Experimental results

compound, source, cell volume V [Å³]
"InSbS3 (Pnma, Z = 4, cell quoted from ICSD 300207)", measured, 474
"C5H12MnN2O9 (P-1, Z = 2, 293 K, diffraction)", measured, 571
"AuMg (CsCl type, Pm-3m, 2 atoms per cell)", measured, 35
"NbFe2 (MgZn2 type (C14), P63/mmc, Z = 4)", measured, 158